{"formula": "L12 HfPt3", "sg": "Pm-3m, no. 221", "xc": "GGA-PBE", "atomic volume [Å3/atom]": 16, "experiment": "HfPt3 (P63/mmc): volume 15.83 Å³/atom (diffraction)"}
{"formula": "AuSbS2", "sg": "P4mm, no. 99", "case": "uniaxial strain ∥ [110]: +2.4%", "xc": "PBE+D3(BJ)", "atomic volume [Å3/atom]": 22}
{"formula": "SrRuRhZn3", "sg": "P6/mmm", "xc": "r²SCAN", "atomic volume [Å3/atom]": 18}
{"formula": "Nd8Ti8O19Se9", "sg": "C2/m, no. 12", "xc": "r²SCAN", "atomic volume [Å3/atom]": 17}
{"formula": "Sr2TaCu3P4", "sg": "P4_2/mcm, no. 132", "xc": "r²SCAN", "atomic volume [Å3/atom]": 19}
{"formula": "fluorite-type strontium chloride", "sg": "Fm-3m, no. 225", "xc": "GGA-PBEsol", "atomic volume [Å3/atom]": 28, "experiment": "volume 28.23 Å³/atom (diffraction)"}
{"formula": "hexagonal close-packed magnesium", "xc": "GGA-PBEsol", "atomic volume [Å3/atom]": 22, "experiment": "volume 23.24 Å³/atom (diffraction)"}
{"formula": "LaTiSbO6", "sg": "P312", "xc": "HSE", "atomic volume [Å3/atom]": 14}
{"formula": "NbMo", "sg": "Pm-3m, no. 221", "xc": "GGA-PBEsol", "atomic volume [Å3/atom]": 16}
{"formula": "ScTeBr", "sg": "Pmmn, no. 59", "xc": "r2SCAN+D4", "atomic volume [Å3/atom]": 31}
{"formula": "NdNi4B", "sg": "P6/mmm", "xc": "r²SCAN", "atomic volume [Å3/atom]": 13, "experiment": "volume 12.74 Å³/atom (diffraction)"}
{"formula": "Rb3Lu2InO6", "sg": "Cm, no. 8", "xc": "HSE", "atomic volume [Å3/atom]": 16}
{"formula": "perovskite SrPdH3", "xc": "r²SCAN", "atomic volume [Å3/atom]": 11}
{"formula": "strontium aluminum fluoride (SrAlF5)", "sg": "C2/c, no. 15", "xc": "GGA-PBE", "atomic volume [Å3/atom]": 15, "experiment": "SrAlF5 (P21/c): volume 12.76 Å³/atom (295 K, diffraction)"}
{"formula": "KBaNb2O6", "sg": "P4/mmm, no. 123", "xc": "r²SCAN", "atomic volume [Å3/atom]": 13}
{"formula": "NaH6TeO6F", "sg": "R3, no. 146", "xc": "r2SCAN+rVV10", "atomic volume [Å3/atom]": 9}